First-principles data

## rhombohedral Fe3Y (space group R-3m)
r2SCAN results
average volume per atom: 15.8 Å³ per atom

## rhombohedral Y5CN4 (space group R-3m)
r2SCAN results
average volume per atom: 15.1 Å³ per atom

## orthorhombic NiMo4 (space group Fmmm)
SevenNet-0 (machine-learned potential) results
average volume per atom: 15.0 Å³ per atom

## triclinic CH6N3O4Re (space group P-1), at 2 gigapascals
r²SCAN+D3(BJ) results
average volume per atom: 9.2 Å³ per atom
observed: CH6N3O4Re (P-1) at ambient pressure: volume 10.30 Å³/atom (100 K, diffraction)

## orthorhombic BaRa3O4 (space group Cmmm)
HISS+SOC results
average volume per atom: 22.5 Å³ per atom

## orthorhombic ZrCo2Si (space group Cmcm)
r2SCAN results
average volume per atom: 13.8 Å³ per atom

## hexagonal CrSi2, -2% (0001) biaxial strain
PBEsol results
average volume per atom: 11.2 Å³ per atom
observed: unstrained CrSi2 (P6422): volume 12.02 Å³/atom (diffraction)

## Nb2SSeTe2 (space group P3m1), P3m1 order with 8% unlike pairs
r²SCAN+D3(BJ) results
average volume per atom: 23.8 Å³ per atom

## hexagonal WInN2 (space group P-6m2), NSP calculation
r2SCAN results
average volume per atom: 12.9 Å³ per atom

## tetragonal CdRb2F4 (space group I4/mmm), -0.8% (001) biaxial strain
r2SCAN results
average volume per atom: 19.1 Å³ per atom

## tetragonal Ru3CrV4 (space group P4/mmm)
PBEsol results
average volume per atom: 12.8 Å³ per atom

## rhombohedral MnCoRb2Cl6 (space group R-3m)
r²SCAN+U results
average volume per atom: 24.9 Å³ per atom

## tetragonal Pd3Pt2Fe3 (space group P-4m2)
MACE-MPA-0 (machine-learned potential) results
average volume per atom: 14.4 Å³ per atom

## orthorhombic TaAs (space group Pnma)
PET-OMat-S (machine-learned potential) results
average volume per atom: 17.9 Å³ per atom

## CaY3Pd12 (space group P4/mmm)
r2SCAN results
average volume per atom: 17.2 Å³ per atom

## SeO2 (space group Pmc21)
r²SCAN+D3(BJ) results
average volume per atom: 14.0 Å³ per atom
observed: SeO2 (P42/mbc): volume 14.58 Å³/atom (139 K, diffraction)